| formula | symmetry | system | experimental value | theory | remark | result |
|---|---|---|---|---|---|---|
| MnGaAl | P4/nmm | - | - | r2SCAN | - | shear modulus 53 GPa; Young's modulus E 137 GPa |
| ZnSb2O6 | P42/mnm | - | optical gap = 3.38 eV (the weak onset of a forbidden direct transition, at an unstated temperature, from a Tauc plot, on a single crystal) | r²SCANh | - | computed band-gap energy 2.71 eV |
| Ca$_{3}$In$_{2}$N$_{4}$ | C2/c | - | - | r2SCAN | - | average volume per atom 15.7 A^3/atom |
| Pd5B | Cm | - | - | r2SCAN | - | compression modulus 177 GPa |
| D0a MoNi$_{3}$ | - | - | - | r2SCAN | - | principal EFG component V$_{zz}$ at the Mo site -2.08 ×10²¹ V/m²; η$_{Q}$(Mo) 0.58; magnitude of e²qQ/h at the Mo site 1.11 MHz; frequency of the uppermost Mo NQR line 0.314 MHz |
| LiLa$_{4}$AgO$_{8}$ | Cmmm | - | - | r2SCAN | - | E$_{form}$ -2.94 eV/atom |
| KU$_{2}$S$_{6}$ | Immm | - | - | HISS | doubtful: the k-mesh, or the interpolation on it, may be too coarse | magnetic moment per atom 0.38 μB/atom |
| cubic SrZrO$_{3}$ (110) with a Nb$_{3}$S$_{4}$ (10$\bar{1}$0) overlayer | - | - | - | r²SCAN+rVV10 | this method failed a lab check: work of separation | interfacial work of separation 1.24 J m⁻² |
| InAl$_{2}$Sb$_{3}$ | Cc | - | - | full matrix elements in PBEsol, on HSE06's bands | - | hole mobility calculated with full matrix elements 470 cm²/Vs |
| AgCu3Mn4O12 | Im-3 | - | - | r²SCAN+U | - | electronic DOS at the Fermi energy 0.46 per eV per atom |
| GaV2O4 | I41/amd | - | - | r²SCAN+U | - | mean Ga Bader volume 8.8 Å³; mean V Bader volume 8.4 Å³; mean O Bader volume 12.0 Å³ |
| V2ReCuAs2 | Imma | - | - | r2SCAN | - | E$_{form}$ -0.20 eV/atom |
| ScVFe$_{4}$ | F$\bar{4}$3m | - | - | r2SCAN | - | E$_{form}$ -0.10 eV/atom |
| CaMgCu$_{2}$ | Pnma | - | - | r2SCAN | - | principal EFG component V$_{zz}$ at the Ca site 1.63 ×10²¹ V/m²; η$_{Q}$(Ca) 0.72; magnitude of e²qQ/h at the Ca site 1.61 MHz; frequency of the uppermost Ca NQR line 0.325 MHz; principal EFG component V$_{zz}$ at the Mg site -0.82 ×10²¹ V/m²; η$_{Q}$(Mg) 0.43 |
| CaAgIn$_{2}$ | R3m | - | - | WC | - | average volume per atom 25.4 A^3/atom |
| MgCrCl$_{6}$ | R$\bar{3}$ | - | - | r2SCAN | doubtful: it includes the strain energy of another functional's geometry | E$_{form}$ -1.44 eV/atom |
| GeI$_{2}$ | P6$_{3}$mc | - | GeI2 (P-3m1): cohesive energy = 2.31 eV per atom (heats of formation), formation enthalpy = -92 kJ/mol (298 K) | r²SCAN+rVV10 | - | E$_{hull}$ 0.0 meV/atom; cohesive energy 2.63 eV/atom; density 5.08 g/cc; ΔE$_{f}$ with SOC -0.295 eV/atom |
| Gd$_{2}$Ge$_{2}$O$_{7}$ | P1 | - | Gd2Ge2O7 (phase not stated): density = 6.7 g/cm³ | r2SCAN | - | E$_{hull}$ 15 meV/atom; cohesive energy 6.01 eV/atom; density 6.61 g/cc |
| Bi$_{2}$TlO$_{4}$F | C2/m | using the Bi$_{2}$InO$_{4}$F cell parameters | - | r²SCAN+D3(BJ) | without LO-TO splitting | highest optical phonon frequency at Γ 512 cm-1 |
| Bi$_{12}$GeO$_{20}$ (110) with a Zr$_{3}$Al$_{3}$C$_{5}$ (0001) overlayer | - | - | - | r²SCAN+rVV10 | this method failed a lab check: work of separation | interfacial work of separation 2.29 J m⁻² |
| SrSnSb$_{2}$ | I4/mcm | - | - | r²SCAN+rVV10 | - | average imaginary part of the interband relative permittivity (800–2500 nm) 6.6 |
| TaMoS2Te2 | P3m1 | - | - | r²SCAN+D3(BJ) | - | average volume per atom 22.0 A^3/atom |
| CoFe2O4 | Imma | - | CoFe2O4 (spinel, Fd-3m): saturation moment per atom = 0.529 μB (0 K) | r²SCAN+U | - | magnetic moment per atom 0.43 μB/atom |
| Ir2CuZn3 | Cmmm | on the lattice of Ir2AuZn3 | - | HSE06 | - | computed band-gap energy 0.00 eV |